Simulation summary

At the r2SCAN+rVV10 level, NaSnS2 (R-3m) shows a bulk modulus of 49 GPa.
According to DFT (r2SCAN), Zr2Ir3In2 (R-3m, rhombohedral) has a bulk modulus of 162 GPa.
At the r2SCAN+rVV10 level, FeRh3Bi12 (R-3) shows a bulk modulus of 73 GPa.
According to revPBE, under hydrostatic pressure, chalcopyrite copper gallium disulfide has a bulk modulus of 69 GPa. In the lab, it shows a bulk modulus of 97 GPa (chalcopyrite).
According to DFT (r2SCAN), Ti3MnRu4 (P4/mmm, tetragonal) has a bulk modulus of 215 GPa.
At the MACE-MPA-0 (machine-learned potential) level, RuCoCuAl (P4mm, tetragonal) shows a bulk modulus of 183 GPa.
At the SevenNet-0 (machine-learned potential) level, Mg3AuAg2 (P4/mmm, tetragonal) shows a bulk modulus of 69 GPa.
According to DFT (r2SCAN), PtRhO2 (R-3m, rhombohedral) has a bulk modulus of 226 GPa.
According to DFT (r2SCAN), Mg14CoZn (Amm2, orthorhombic) has a bulk modulus of 42 GPa.
According to DFT (r2SCAN), La4In (I4/m, tetragonal) has a bulk modulus of 36 GPa.
At the DFT (r2SCAN) level, Mn2Ni (Pnma, orthorhombic) shows a bulk modulus of 114 GPa.
According to DFT (r2SCAN), Sc2NiPtSb2 (Pm, monoclinic) has a bulk modulus of 117 GPa.
At the DFT (r2SCAN) level, ScPd4Au3 (I4/mmm) shows a bulk modulus of 160 GPa.
At the r2SCAN+rVV10 level, NbAsSe5 (P21/m, monoclinic) shows a bulk modulus of 34 GPa.
At the DFT (r2SCAN) level, Ba4InTaO8 (Cmmm, orthorhombic) shows a bulk modulus of 111 GPa.
According to DFT (r2SCAN), MoSi2-type Au2Al has a bulk modulus of 148 GPa.
According to r2SCAN+rVV10, LaBN2 (P-1, triclinic) has a bulk modulus of 132 GPa.
At the hybrid DFT (HSE06) level, Ru5Ni (P-6m2) shows a bulk modulus of 329 GPa.
According to Stillinger-Weber (force field), Cd6S2TeSe3 (Cm, monoclinic) has a bulk modulus of 54 GPa.
According to DFT (r2SCAN), HfAu9 (C2/m, monoclinic) has a bulk modulus of 156 GPa.
At the DFT-PBEsol level, AuCu3Li4 (P4/mmm, tetragonal) shows a bulk modulus of 66 GPa.
According to MACE-MPA-0 (machine-learned potential), TaMoIr6 (P-6m2, hexagonal) has a bulk modulus of 372 GPa.
According to DFT (r2SCAN), SrPdAl6 (P4/mmm, tetragonal) has a bulk modulus of 78 GPa.
At the SevenNet-l3i5 (machine-learned potential) level, Sr3Ti2SnO9 (P-3m1, trigonal) shows a bulk modulus of 158 GPa.
According to DFT (r2SCAN), InBO3 (P-62c) has a bulk modulus of 123 GPa. In experiments on InBO3 (R-3c), the bulk modulus is 158 GPa (synchrotron powder XRD in a diamond anvil cell at room temperature).
At the r2SCAN+rVV10 level, La4Sb2AsN2 (C2/m, monoclinic) shows a bulk modulus of 41 GPa.
At the DFT-PBEsol level, Li2InGaTe4 (I-4, tetragonal) shows a bulk modulus of 28 GPa.
At the HISS level, Mg3InN3 (P4/mmm, tetragonal) shows a bulk modulus of 107 GPa.
At the DFT-PBEsol level, AuPb3 (I-42m, tetragonal) shows a bulk modulus of 59 GPa.
At the DFT (r2SCAN) level, InTiNbO6 (P-31c, trigonal) shows a bulk modulus of 183 GPa.
According to DFT (r2SCAN), Hf2Ti3GeO12 (Cmm2, orthorhombic) has a bulk modulus of 232 GPa.
At the DFT (r2SCAN) level, Fe4CoBe2Si (I4/mcm, tetragonal) shows a bulk modulus of 167 GPa.